{"formula": "Sr2YAg5S6", "sg": "C2/m, no. 12", "case": "V_Ag center, 4i site at (0.35, 0, 0.04), under the growth conditions most favorable for the defect", "xc": "r2SCAN with HSE06 band edges", "defect formation energy with EF halfway between the VBM and CBM [eV]": 0.03}
{"formula": "wurtzite BeO", "sg": "P6_3mc, no. 186", "case": "cobalt interstitial migration, q = +1, unpaired electrons: 2", "xc": "HSE06", "migration barrier in the (0 0 1) plane [eV]": 0.94}
{"formula": "CuMnFeO4", "sg": "P4_122, no. 91", "xc": "HSE06", "calculated minimum direct band gap [eV]": 0.74}
{"formula": "(111)-oriented Sc6Sn2O surface", "sg": "Fm-3m, no. 225", "case": "outermost layer Sc3Sn, subsurface Sc3Sn", "xc": "r2SCAN", "work function φ [eV]": 3.7}
{"formula": "CaTiSiO5", "sg": "C2/c, no. 15", "case": "holes", "xc": "HSE06 + SOC", "Seebeck coefficient S at T = 900 K and doping concentration 1e+18 cm⁻³ [uV/K]": 850, "Seebeck coefficient S at T = 900 K and doping concentration 1e+19 cm⁻³ [uV/K]": 652, "Seebeck coefficient S at T = 900 K and doping concentration 1e+20 cm⁻³ [uV/K]": 454, "Seebeck coefficient S at T = 900 K and doping concentration 1e+21 cm⁻³ [uV/K]": 257}
{"formula": "AuIrBr4", "sg": "C2/c, no. 15", "case": "193Ir Mössbauer spectroscopy", "xc": "r2SCAN+rVV10", "Ir Mössbauer shift δ (w.r.t. Ir metal) [mm/s]": -1.75}
{"formula": "I-42d ZnSnSb2(110) on I-42d CuAlTe2(110), fit 3", "xc": "r2SCAN+rVV10 with HSE06 band edges", "remark": "this method missed its lab check", "VBO (film − the substrate) [eV]": 0.74, "CBO (film − the substrate) [eV]": -1.00}
{"formula": "amorphous BeTiO3 on Si", "xc": "r2SCAN", "remark": "a learned potential made the glass; this method failed its lab check", "gate dielectric density [g/cm³]": 3.005, "optical dielectric constant of the insulator": 3.863}
{"formula": "BaLa2PtO5", "sg": "P4/mbm, no. 127", "case": "H_i center", "xc": "HSE06", "trap level Et − Ev (-/+) [eV]": 2.58, "trap depth Ec − Et (-/+) [eV]": 1.09}
{"formula": "RbPuSbO6", "sg": "Imma, no. 74", "xc": "r2SCAN shifted to the HSE06 gap", "a-axis refractive index at 589 nm": 2.11, "index of refraction along b at a wavelength of 589 nm": 2.16, "refractive index nc at 589 nm": 2.08}
{"formula": "Rb2CaFeF6", "sg": "I4/mmm, no. 139", "xc": "r2SCAN+U", "effective density of states at the valence band edge at 300 K [cm^-3]": 1.8e+21, "energy offset to the valence-band maximum of the other spin channel [eV]": 1.84}
{"formula": "Ag2CuMnF8", "sg": "C2, no. 5", "xc": "r2SCAN+U", "ρ_calc [g/cm³]": 4.94}
{"formula": "BaGdFe2O5", "sg": "Pmma, no. 51", "xc": "r2SCAN+U", "size of the Gd NMR quadrupolar coupling CQ [MHz]": 120, "highest-frequency Gd NQR line [MHz]": 62.1}
{"formula": "I4/mmm Cs2HgO2(101) on Pnma SnS(100)", "xc": "r2SCAN+rVV10 with HSE06 band edges", "VBO (film − the substrate) [eV]": -1.57, "CBO (film − the substrate) [eV]": 0.61}
{"formula": "Rb2K2OI2", "sg": "I4/mmm", "case": "Ho on K's site, in the growth that favours it most", "xc": "r2SCAN+rVV10 with HSE06 band edges", "remark": "further charges may be stable", "formation energy E_f of the defect with charge +2 for a Fermi level at the top of the valence band [eV]": 1.16, "formation energy E_f of the defect with charge +1 for a Fermi level at the top of the valence band [eV]": 2.64, "formation energy E_f of the defect with charge 0 for a Fermi level at the top of the valence band [eV]": 4.85}
{"formula": "BaGa2SiSe6", "sg": "P1, no. 1", "xc": "PBEsol ΔSCF, scaled to measurement", "estimated lowest 4f→5d absorption energy of Ce³⁺ [eV]": 3.53}
{"formula": "Tl6PoO6", "sg": "R-3, no. 148", "xc": "r2SCAN", "effective mass of conduction electrons within the a–b plane [m₀]": 0.81, "electron effective mass along the c axis [m₀]": 1.3}
{"formula": "Ge11Si5O32", "sg": "Cmmm", "xc": "r2SCAN", "hole self-trapping energy [eV]": 0.06, "position of the hole polaron level relative to the valence band edge [eV]": 0.49}
{"formula": "amorphous Ge17In12Te71", "xc": "r2SCAN+rVV10", "remark": "a learned potential made the glass; this method failed its lab check; its conductivities tend to be low", "Allen-Feldman thermal conductivity at 600 K [W/m-K]": 0.133}
{"formula": "Cd5OS4", "sg": "I-4m2, no. 119", "case": "As_S center", "xc": "r2SCAN, against HSE06's band edges", "photon energy ħω_max at the maximum of the defect emission band [eV]": 0.83, "classical carrier capture barrier ΔEb [eV]": 0.54}
{"formula": "CaMg4S5", "sg": "C2/m, no. 12", "xc": "r2SCAN", "mean atomic volume [Å³/atom]": 19}
{"formula": "(001)-oriented SiTe2 surface", "sg": "I-42d, no. 122", "case": "outermost layer Si, subsurface 2 Te, from the bulk band edges", "xc": "HSE06", "VBM depth below vacuum [eV]": 5.9}
{"formula": "amorphous (Ta2O5)0.55(Nb2O5)0.45", "xc": "r2SCAN+rVV10", "remark": "a learned potential made the glass; the cells have voids", "minimum thermal conductivity κ_min at 300 K from the Cahill model [W/m-K]": 0.72, "high-temperature amorphous limit of thermal conductivity (Cahill–Pohl) [W/m-K]": 0.77, "longitudinal sound velocity vl [km s⁻¹]": 3.99, "S-wave velocity [km s⁻¹]": 2.22}
{"formula": "Tl2AsHS4", "sg": "P1, no. 1", "xc": "r2SCAN+rVV10", "hole effective mass at 14° from the b axis [m₀]": 0.50, "hole effective mass at 15° from the normal to the ab plane [m₀]": 0.96, "hole effective mass at 17° from the a axis [m₀]": 1.6}
{"formula": "Li3Be3As2P", "sg": "Cmme, no. 67", "xc": "r2SCAN", "mean atomic volume [Å³/atom]": 14}
{"formula": "SrLaMnFeO6", "sg": "Cm", "xc": "HSE06", "calculated band gap Eg [eV]": 2.5}
{"formula": "Ta2WGe6", "sg": "C222", "case": "(001) surface, 20.1 Å film", "xc": "HSE06", "work function φ [eV]": 4.3}
{"formula": "TlMnNpCl6", "sg": "P-31c", "case": "237Np Mössbauer spectrum", "xc": "r2SCAN", "Np Mössbauer isomer shift with respect to NpAl2 [mm/s]": 29}
{"formula": "ZnN2H4Te", "sg": "P21", "xc": "r2SCAN+rVV10 and r2SCAN", "frequency of the most intense Raman mode [cm⁻¹]": 3347, "percentage of the total Raman spectral area in the strongest line": 13, "scattering efficiency of the strongest Raman line [×10⁻⁹ per cm per sr]": 260, "total Raman scattering efficiency S [×10⁻⁹ per cm per sr]": 1900, "average electronic permittivity εel": 4.56}
{"formula": "BaGa2Ge2O8", "sg": "P21/c", "case": "at 600 K", "xc": "r2SCAN", "median mean free path (MFP) of heat-conducting phonons [nm]": 16, "median group velocity vg of the heat carriers [km s⁻¹]": 2.2, "median lifetime of heat-carrying phonons [ps]": 7.1}
{"formula": "YPdPt", "sg": "Cmcm, no. 63", "xc": "r2SCAN", "ratio of absorption cross-section to particle volume for a small sphere suspended in water at wavelengths of 400 to 700 nm [μm²/μm³]": 15, "ratio of absorption cross-section to particle volume for a small sphere suspended in water at wavelengths of 700 to 1350 nm [μm²/μm³]": 5.9}
{"formula": "HgBiAs", "sg": "R3m", "xc": "HSE12s+SOC", "calculated band gap Eg [eV]": 0.0}